At the DFT-r2SCAN level, Al5Fe2Hf [I4/mmm] shows a DOS at the Fermi level of 0.48 per eV per atom.
At the DFT-r2SCAN level, Hg2MgSe2Te [Imm2] shows a lowest Γ-point phonon frequency excluding acoustic modes (imaginary reported as negative) of 20.64 cm-1.
At the WC level, Sr5Bi2OS [P4/mmm] shows an average volume per atom of 31 A^3/atom.
At the DFT-PBEsol level, ScPt5Al2 [I4/mmm] shows a ΔHf of -1.1 eV per atom.
At the r²SCAN+rVV10 level, Cu(100) [Fm-3m]/SrPd2(100) [Fd-3m] shows an ideal work of separation of 2.63 J m-2, a shortest interfacial contact distance of 2.49 Å and a work function difference (Cu minus SrPd2) of 0.73 eV.
According to DFT-r2SCAN, Rb2H(BH4) [Imm2] has an average volume per atom of 16 A^3/atom.
According to PBE+D3, MnBaO3 [P63mc] has a Mn spin magnetic moment ms of 2.18 μB. Measurements on MnBaO3 (P63/mmc) find an ordered moment of 1.31 μB (for Mn, 1.7 K, neutron powder diffraction).
At the DFT-r2SCAN level, Pt4PdLa2Si3 [P-4m2] shows an average volume per atom of 19 A^3/atom.
At the DFT-PBEsol level, MgLiSb [P63mc] shows a Debye temperature from elastic wave velocities of 250.8 K.
According to DFT-r2SCAN, SnCs2F4 [Cmcm] has an elastic tensor component C11 of 18.7 GPa, an elastic tensor component C12 of 10.8 GPa, an elastic tensor component C13 of 3.4 GPa, an elastic tensor component C22 of 26.5 GPa, an elastic tensor component C23 of 4.8 GPa and an elastic tensor component C33 of 23.8 GPa.
At the r²SCAN+rVV10 level, Ba4In2Te2S5 [P4/mbm] (at 300 K) shows a lattice thermal conductivity along the a axis within a single 100 nm grain of 1.0 W/mK, an intragranular κ_lat along the b axis (grain size 100 nm) of 1.0 W/mK and an intragranular κ_lat along the c axis (grain size 100 nm) of 1.1 W/mK.
According to DFT-r2SCAN, L12 Pt3Cr (calculated at 600 K) has a 50% thermal conductivity accumulation frequency of 63 cm-1 and a 90% thermal conductivity accumulation frequency of 136 cm-1.
At the r²SCAN+rVV10 level, C5H8O7P2S2 [C2/c] shows a 2p orbital population per C atom (occupied states) of 2.7, a normalized first moment of the occupied C 2p projected density of states about the VBM of -5.63 eV, a 1s orbital population per H atom (occupied states) of 0.5, a normalized first moment of the occupied H 1s projected density of states about the VBM of -7.18 eV, a 3p orbital population per P atom (occupied states) of 1.3 and a normalized first moment of the occupied P 3p projected density of states about the VBM of -7.05 eV.
At the PBEsol+DMFT at 600 K with a fixed double counting, paramagnetic level, CoW2Ti [Fm-3m] (double counting: fixed, bands: pbesol, kelvin: 600) shows an Eg (DMFT, paramagnetic) of 0.0 eV, a DMFT mass enhancement 1/Z of 1.46, an electronic specific heat coefficient γ per formula unit from dynamical mean-field theory of 23.0 mJ/(mol K²), a largest long-lived local moment along one axis in paramagnetic DMFT of 0.58 μB and a maximum root-mean-square z component of the instantaneous local moment in DMFT of 1.60 μB.
According to DFT-r2SCAN, Co2Si-type SnPd2 has a critical temperature Tc (Coulomb pseudopotential μ* = 0.10) of 0.22 K and a critical temperature Tc (Coulomb pseudopotential μ* = 0.16) of 0.00 K.
At the DFT-r2SCAN level, CsAsF4 [P21] (remark: signs depend on the cell's orientation) shows a frequency-doubling coefficient d23 of -0.35 pm/V, a frequency-doubling coefficient d22 of -0.34 pm/V, a frequency-doubling coefficient d16 of 0.05 pm/V and a frequency-doubling coefficient d14 of 0.00 pm/V.
According to DFT (LDA), a neutral Se-on-Te antisite (next to 3 Hg and 1 Zn) in Zn3Hg3Se2Te4 [Cm] (36-atom supercell, referenced to the pure elements) (remark: doubtful: it includes the strain energy of another functional's geometry) has an E_f of -0.1 eV.
At the DFT-r2SCAN level, Zn5ScLa6 [Cmmm] shows an intraband plasma frequency of 2.41 eV, a square root of the mean-square Fermi velocity of 2.68 ×10⁵ m/s, a ρ·λ of 24.8 ×10⁻¹⁶ Ω m², an ωp,min of 2.29 eV, a highest plasma frequency ωp in any direction of 2.61 eV and a ρλ product along the best axis of 21.1 ×10⁻¹⁶ Ω m².
At the r²SCAN shifted to the HSE06 gap + SOC level, PbLiBrF2 [Cmcm] shows an optical absorption edge at 1 μm⁻¹ (direct transitions only) of 4.52 eV, a computed absorption onset relative to the band gap of 0.29 eV, an optical absorption edge at 10 μm⁻¹ (direct transitions only) of 4.61 eV, an optical absorption coefficient for vertical transitions at a wavelength of 589 nm of 0.00 per μm and an ideal PCE at 0.5 μm absorber thickness (direct transitions only) of 0.0 %.
At the DFT-r2SCAN level, hexagonal Mg2Ni [P6222] shows a mean Bader charge on magnesium atoms of 1.39 e and a mean Bader charge on nickel atoms of -2.78 e.
At the r²SCAN+rVV10 level, AmRbI6 [P-1] shows a saturation magnetic polarisation Js of 0.21 T.
According to DFT-r2SCAN, SnAu5Ca6 [Immm] has a mean Bader charge on calcium atoms of 1.38 e, a mean Bader charge on gold atoms of -1.38 e and a mean Bader charge on tin atoms of -1.38 e.
At the r²SCAN, Reuss's bound at 300 K level, zircon-type TmPO4 shows a bulk modulus B of 153 GPa. Experimentally, TmPO4 (I41/amd) has a bulk modulus of 144 GPa (zircon, 300 K, high-pressure XRD).
According to DFT-r2SCAN, Sr2AgIn3Sn4 [P-4m2] has a reflectance trough wavelength of 520 nm and a reflectivity at the bottom of the spectral dip of 55 %.